compound & space group & case & functional & remark & result & lab value \\
\hline
fluorite-type CoSi2 & Fm-3m & - & DFT (r2SCAN) & - & rigidity modulus 80 GPa; elastic modulus (E) 212 GPa & Young's modulus 160 GPa \\
RhGe & P2_1/c & - & DFT (r2SCAN) & - & formation enthalpy -0.49 eV atom⁻¹ & RhGe (Pnma): formation enthalpy -113.8 kJ/mol (direct synthesis calorimetry) \\
Ca4AsBr5 & Cmmm & - & DFT (r2SCAN) & - & rigidity modulus 18 GPa; elastic modulus (E) 45 GPa & - \\
interstitial H at the Si0.5Ge0.5/Ge(001) interface & - & 1.55·10¹⁴ at./cm² & DFT (r2SCAN) & the alloy is an ordered stand-in & E_rel of an interstitial in bulk Ge vs. the main interface site 0.14 eV; E_rel of the interface interstitial vs. the main interface site 0.00 eV; interstitial site energy in the bulk-like region of Si0.5Ge0.5, referenced to the main interfacial site -0.04 eV & - \\
Pd2Zn5 & C2/c & - & DFT (r2SCAN) & - & electronic density of states at the Fermi level N(EF) 0.28 per eV per atom & - \\
Y4Sc3InN8 & P2/m & neutral vacant nitrogen site (Va_N) (site 2 of 4), 32-atom cell, μi = μi(pure element) & r²SCAN+D3(BJ) & - & E_f 4.26 eV & - \\
CaYb(CN2)I2 & Cm & - & r²SCAN shifted to the HSE06 gap + SOC & - & zero-frequency electronic refractive index 1.96; electronic contribution to the dielectric constant 3.83; index of refraction n for 589 nm light 2.06; zero-frequency electronic birefringence Δn(0) 0.235; 589 nm birefringence 0.277; E_onset (direct absorption, α = 1/μm) 2.64 eV & - \\
LaAg2As2 & I4/mmm & - & DFT (r2SCAN) & - & 5d-projected local density of states at the Fermi level per eV per lanthanum atom 0.48; 4f-projected local density of states at the Fermi level per eV per lanthanum atom 0.15; 4d-projected local density of states at the Fermi level per eV per silver atom 0.091; 4s-projected local density of states at the Fermi level per eV per arsenic atom 0.031; 4p-projected local density of states at the Fermi level per eV per arsenic atom 0.52 & - \\
AsTeS2 & P1 & - & G0W0 with the Wannier-Mott model (from r²SCAN) & estimated for the indirect exciton, with the direct one at 1.89 eV, and with the binding by the Wannier-Mott model & computed G0W0+BSE optical gap 1.73 eV & - \\
amorphous La69Sr31 oxide & - & - & DFT (r2SCAN) & a learned potential made the glass & zero-frequency dielectric constant 21.943 & - \\
FeCo3Mn4 & Im-3m & - & DFT (PBEsol) & - & volume per atom 11.0 Å³/atom & - \\
MnAlO3 & P-1 & at T = 600 K & r²SCAN+U & - & lattice thermal conductivity κL 8.3 W/m-K; isotopically pure κph 8.3 W/m-K; κph with boundary scattering for 100 nm grains 6.4 W/m-K; lattice thermal diffusivity (D_lat) 2.1 mm²/s; constant-volume heat capacity 3.98 MJ/(m³ K); heat-capacity-weighted anharmonic linewidth-to-frequency ratio in percent 2.5 & - \\
Co3Ni4Rh & C2/m & - & DFT (r2SCAN) & - & magnetic moment per atom 1.18 μB per atom & - \\
Tb2Ti3Si4 & P4_12_12 & - & DFT (r2SCAN) & - & bulk modulus B0 118 GPa & - \\
WOCl4 & I4 & - & optB86b-vdW & - & volume per atom 23.2 Å³/atom & volume 23.94 Å³/atom (diffraction) \\
TiTaNb & Fmm2 & - & DFT (r2SCAN) & - & bulk modulus B0 152 GPa & - \\
TiC2N6H12F6 & C2/m & - & r²SCAN+rVV10 shifted to the HSE06 gap & - & zero-frequency electronic refractive index 1.54; electronic contribution to the dielectric constant 2.38; index of refraction n for 589 nm light 1.56; zero-frequency electronic birefringence Δn(0) 0.136; 589 nm birefringence 0.143; Abbe number 47 & - \\
BaPtInSn2 & Imm2 & (001) in-plane biaxial strain of +1.6% & PET-OMAD-S (machine-learned potential) & - & lowest zone-center optical phonon frequency (negative if imaginary) 49.35 cm-1 & - \\
MgIr2Ga & Fm-3m & - & DFT (r2SCAN) & - & 5d-projected local density of states at the Fermi level per eV per iridium atom 0.30; 4s-projected local density of states at the Fermi level per eV per gallium atom 0.032; 4p-projected local density of states at the Fermi level per eV per gallium atom 0.16 & - \\
CsCaYF6 & Imma & - & r²SCAN shifted to the HSE06 gap & - & refractive index at 589 nm for light polarized along a 1.41; refractive index nb at 589 nm 1.40; refractive index along the c axis at 589 nm 1.40 & - \\
YWO4 & Cmmm & - & DFT (r2SCAN) & - & volume per atom 13.0 Å³/atom & - \\
Zr3NbO8 & P-43m & - & DFT (PBEsol) & - & volume per atom 10.9 Å³/atom & - \\
YNi2Zn & P63/mmc & - & DFT (r2SCAN) & - & R(450 nm) 53 %; R(550 nm) 59 %; R(633 nm) 58 %; R(650 nm) 59 % & - \\
In8As7Sb & P-4m2 & - & SevenNet-0 (machine-learned potential) & without LO-TO splitting & highest Γ-point phonon frequency 195 cm-1 & - \\
TiWB3 & Cmcm & - & DFT (r2SCAN) & - & formation enthalpy -0.82 eV atom⁻¹ & - \\
C6H6CdINO3 & P-1 & holes & r²SCAN + SOC & The holes are so heavy that they may hop rather than move in bands, which the calculation assumes & 900 K Seebeck coefficient when doped to 1e+18 carriers per cubic centimeter 770 μV K⁻¹; 900 K Seebeck coefficient when doped to 1e+19 carriers per cubic centimeter 572 μV K⁻¹; 900 K Seebeck coefficient when doped to 1e+20 carriers per cubic centimeter 373 μV K⁻¹; 900 K Seebeck coefficient when doped to 1e+21 carriers per cubic centimeter 171 μV K⁻¹ & - \\
YNi6Ga6 & Immm & - & DFT (r2SCAN) & - & electric field gradient (EFG) Vzz at yttrium nuclei -4.50 ×10²¹ V/m²; EFG asymmetry (Y) 0.06 & - \\
V3AuCu & I4mm & - & DFT-LDA & - & mean density of states in a window of roughly ±0.2 eV centred on EF 0.815 states/eV per atom & - \\
As2Te3 (100) covered by TaN (10-10) (P-6m2) & - & - & r²SCAN+rVV10 & - & d_min (film–substrate) 3.01 angstrom; interface dipole barrier 0.769 eV & - \\
Ba3ZrTi2O9 & Pmm2 & - & DFT-LDA & - & computed smallest valence-to-conduction band gap at the same k-point 2.477 eV & - \\
MgZrNiRh & F-43m & - & DFT (r2SCAN) & - & R(450 nm) 45 %; R(550 nm) 43 %; R(633 nm) 43 %; R(650 nm) 41 % & - \\
Pt7InSi2 & I4/mmm & - & DFT (r2SCAN) & - & R(450 nm) 57 %; R(550 nm) 58 %; R(633 nm) 60 %; R(650 nm) 60 % & - \\